Computed values

PbSrHfSnO6 (space group Pmmm), under an applied pressure of 6 GPa; MACE-MPA-0 (machine-learned potential); lowest optical phonon at the zone centre (negative if imaginary): -156.7 cm⁻¹
Sb2AlNAs2 (space group I-4m2); DFT-PBEsol; lowest optical phonon at the zone centre (negative if imaginary): -121.4 cm⁻¹
L10 AuCu (space group P4/mmm), +1.5% biaxial strain in the (001) plane; EAM (force field); lowest optical phonon at the zone centre (negative if imaginary): 147.6 cm⁻¹
BaTiO3 (space group Amm2), -4.5% biaxial (010) strain at constant perpendicular cell length; DFT-PBE; lowest optical phonon at the zone centre (negative if imaginary): 163.7 cm⁻¹; mean electronic relative permittivity: 6.033; long-wavelength refractive index (mean over directions): 2.456 [expt.: unstrained BaTiO3 (P4mm): electronic permittivity 5.8 (square of refractive index); unstrained BaTiO3 (orthorhombic, Amm2): refractive index 2.395 (at 589 nm, least principal value)]
TiNb2C3 (space group P-3m1); PET-MAD-S 1.6 (machine-learned potential); lowest optical phonon at the zone centre (negative if imaginary): 122.5 cm⁻¹
SrFBr (space group P6_3/mmc); SevenNet-l3i5 (machine-learned potential); lowest optical phonon at the zone centre (negative if imaginary): 59.00 cm⁻¹
TiRh3 (space group Pm-3m); DFT-PBEsol; lowest optical phonon at the zone centre (negative if imaginary): 173.3 cm⁻¹; electrons' mean free path at 300 K: 7.183 nm
Mg2Si (space group Fm-3m), -0.75% biaxial strain in the (001) plane; DFT-PBEsol; lowest optical phonon at the zone centre (negative if imaginary): 258.5 cm⁻¹
InAl2P2As (space group I-4m2); PET-OMAD-S (machine-learned potential); lowest optical phonon at the zone centre (negative if imaginary): 73.48 cm⁻¹; mean lattice thermal conductivity at 300 K: 23.50 W/(m K); lattice thermal conductivity across the c axis at 300 K: 27.14 W/(m K); mean lattice thermal conductivity at 300 K with a single isotope of each element: 23.54 W/(m K)
PdSe (space group P6_3/mmc); DFT-PBE; lowest optical phonon at the zone centre (negative if imaginary): 86.13 cm⁻¹
HfTi3Al2C2 (space group P3m1); DFT-r2SCAN; lowest optical phonon at the zone centre (negative if imaginary): 81.89 cm⁻¹
CaAl2Si2-type BaMg2As2; DFT-PBEsol; lowest optical phonon at the zone centre (negative if imaginary): 91.36 cm⁻¹; mean lattice thermal conductivity at 300 K: 5.675 W/(m K); lattice thermal conductivity across the c axis at 300 K: 6.038 W/(m K); lattice thermal conductivity along the c axis at 300 K: 4.948 W/(m K); mean lattice thermal conductivity at 300 K with a single isotope of each element: 5.746 W/(m K)
MgHgS2 (space group P-4m2); PBE+D3; lowest optical phonon at the zone centre (negative if imaginary): 55.71 cm⁻¹
NbZrSn2O8 (space group P-4m2); MACE-MPA-0 (machine-learned potential); lowest optical phonon at the zone centre (negative if imaginary): -58.59 cm⁻¹
Ti (space group P6/mmm), -0.5% biaxial strain in the (0001) plane; DFT-PBEsol; lowest optical phonon at the zone centre (negative if imaginary): 136.2 cm⁻¹; resistivity from phonons at 300 K (in the basal plane): 47.10 μΩ cm; resistivity from phonons at 300 K (along c): 47.82 μΩ cm; electron-phonon coupling constant λ: 0.483; electrons' mean free path at 300 K: 3.224 nm [expt.: unstrained Ti (P63/mmc): resistivity 45.35 μΩ cm (single crystal, in the basal plane, 273 K), resistivity 48 μΩ cm (single crystal, along c, 273 K), electron–phonon coupling constant 0.38 (by McMillan's formula, from Tc and Debye temperature, mu* = 0.13)]
Hg3STe2 (space group I-4m2); DFT-PBEsol; lowest optical phonon at the zone centre (negative if imaginary): 15.21 cm⁻¹